{"compound": "La3CoAlS7", "space_group": "P63", "system": "neutral S vacancy, site 6c at 0.1 0.58 0.28, S-rich", "method": "r²SCAN", "unrelaxed defect formation energy [eV]": 3.68}
{"compound": "non-crystalline Si-N-O (40 at.% N and 20 at.% O, balance Si)", "system": "N monovacancy", "method": "HSE", "remark": "this method missed its lab check in oxides; a learned potential made the glass; only 2 of 12 sites gave a value", "1σ site-to-site variation in the vertical trap level above E_V, charge state change +1 to +2 [eV]": 0.32}
{"compound": "BaNiSn6", "space_group": "R-3m", "method": "r²SCAN", "shear modulus [GPa]": 22.2, "E-modulus [GPa]": 58.7, "lateral contraction ratio ν": 0.32, "density [g/cm³]": 6.67, "bulk modulus −V(∂P/∂V) [GPa]": 54.2, "universal elastic anisotropy (A_U)": 3.4}
{"compound": "triclinic LiV4OF11", "space_group": "P1, triclinic", "method": "r2SCAN+U", "E_hull [meV atom⁻¹]": 36, "density [g/cm³]": 3.58}
{"compound": "γ-Cu3SbS3", "method": "r²SCAN", "E_hull [meV atom⁻¹]": 39, "cohesive energy E_c [eV atom⁻¹]": 3.57, "density [g/cm³]": 5.06, "ΔH_f (incl. SOC) [eV atom⁻¹]": -0.267, "expt.": "Cu3SbS3 (P21/c): formation enthalpy = -0.3243 eV/atom (powder, 298 K, EMF with a Cu+ solid electrolyte); Cu3SbS3 (skinnerite, P21/c): density = 5.1 g/cm³ (calculated from X-ray cell)"}
{"compound": "LiNbO3-type ZnSnO3", "space_group": "R3c", "system": "Sb on Sn's site", "method": "HSE", "(+1/0) charge transition level above the VBM [eV]": 3.13, "(+1/0) charge transition level below the CBM [eV]": 0.01}
{"compound": "B-type Sc2O3", "space_group": "C2/m", "system": "interstitial Sc", "method": "r2SCAN with HSE06 band edges", "(+3/+2) charge transition level above the VBM [eV]": 3.80, "(+3/+2) charge transition level below the CBM [eV]": 1.43, "(+2/+1) charge transition level above the VBM [eV]": 4.20, "(+2/+1) charge transition level below the CBM [eV]": 1.03, "(+1/0) charge transition level above the VBM [eV]": 5.18}
{"compound": "orthorhombic LuScTe2BrCl", "space_group": "Pmm2, orthorhombic", "system": "(001) biaxial strain, ε = -1.5%", "method": "PET-OMAD-S+D3(BJ) (machine-learned potential)", "strain energy [meV atom⁻¹]": 4.109, "average in-plane stress (tensile positive) [GPa]": -1.603}